Computed values

According to DFT-r2SCAN, BaBeSiO4 (space group Cm) has an elastic constant (C44) of 30.6 GPa, an elastic constant (C55) of 54.7 GPa, an elastic constant (C66) of 18.0 GPa, an elastic constant (C15) of 8.6 GPa, an elastic constant (C25) of 17.3 GPa and an elastic constant (C35) of 14.5 GPa.
According to DFT-HSE06, CoBr2 (space group Pnma) has a theoretical band gap of 3.44 eV. In experiments on CoBr2 (P-3m1), the band gap is 3.0 eV (film, 1 layer, scanning tunnelling spectroscopy).
At the DFT-r2SCAN level, an As2O3F4(11-1) slab (space group C2/c) shows a surface ionization energy of 9.40 eV.
At the DFT-r2SCAN level, IrAsSe (space group Pca21) shows a volume of 17.8 Å³ per atom.
At the DFT-r2SCAN level, AgZnCr4S8 (space group F-43m) shows a nearest neighbours (Zn–S) of 2.35 Å, a nearest neighbours (Cr–S) of 2.38 Å and a nearest neighbours (Ag–S) of 2.42 Å.
According to vdW-DF3-opt1, CdSnGe2As4 (space group I-4) (remark: doubtful: the cell and its end members may not have kept one structure) has an energy of mixing from CdGeAs2 and SnGeAs2 in the I-42d structure of 36.17 meV/atom.
According to DFT-r2SCAN, Mg3Ir2Ag (space group P4/mmm) has a states at Fermi level with spin-orbit coupling of 0.30 per eV per atom.
According to an estimate of Ce³⁺'s light (PBEsol ΔSCF and a learned potential's force constants), Sr2LaAlO5 (space group Pbcm) has an estimated Stokes shift of Ce³⁺ of 0.23 eV and an estimated width of each of Ce³⁺'s two emission bands at 300 K of 196 meV.
According to DFT-r2SCAN, Pd2Pt2In (space group C2/c) has a shear modulus of 47.8 GPa, a Young's modulus of 132 GPa, a Poisson ratio of 0.39, a density of 15 g/cm³, a hydrostatic bulk modulus of 193 GPa and a universal anisotropy index of 0.63.
At the DFT-r2SCAN level, BaCu2ZrS4 (space group I222) shows an elastic constant (C11) of 83.4 GPa, an elastic constant (C12) of 25.1 GPa, an elastic constant (C13) of 21.8 GPa, an elastic constant (C22) of 44.2 GPa, an elastic constant (C23) of 17.4 GPa and an elastic constant (C33) of 58.4 GPa.
At the DFT-r2SCAN level, HfMnSn2 (space group Cmmm) shows a magnetic moment of 0.00 μB per atom.
At the DFT-r2SCAN level, C11b MoSi2 shows an interband ε2 (3 eV) of 24 and an interband ε2 (5 eV) of 20.
According to r2SCAN+rVV10, the tetragonal AgAlS2 (101)/tetragonal K2MgH4 (001) interface has a work of separation of 0.68 J/m², a shortest distance across of 1.62 Å and an interface dipole of 2.57 eV.
At the DD-RSH-CAM level, Zr on Nd's site in Ba2NdSbO6 (space group R-3) (remark: 4f levels left out) shows a transition level above valence band (+1/-1) of 5.34 eV, a transition level below conduction band (+1/-1) of 1.80 eV, a transition level above valence band (-1/-3) of 5.40 eV and a transition level below conduction band (-1/-3) of 1.74 eV.
At the DFT-r2SCAN level, SnHg2TeSSe (space group P21) shows a hole mass (harmonic mean over directions) of 0.898 m_e.
At the r2SCAN shifted to the HSE06 gap level, ZnGeP (space group C2/m) shows a theoretical onset above band gap of 0.44 eV, an onset of direct absorption at 10 per μm of 1.81 eV, a direct absorption at 589 nm of 13 per μm and an efficiency of an ideal solar cell 0.5 μm thick by direct absorption of 9.9 %.